DFT results

trigonal ordered Ti$_{0.75}$Hf$_{0.25}$Al$_2$ [P3m1] / r2SCAN+SOC / volume: 16.1 Å³/atom
post-aragonite CaCO3 [Pmmn] / r²SCAN / volume: 10.6 Å³/atom [measured: CaCO3 (R-3c): volume 12.27 Å³/atom (diffraction)]
chalcopyrite AgGaS$_2$ [I-42d] / r²SCAN / volume: 21.5 Å³/atom [measured: volume 21.30 Å³/atom (diffraction)]
monoclinic Sr$_2$Ca$_2$MnFe$_3$O$_{12}$ [Pm] / r2SCAN+U / volume: 11.0 Å³/atom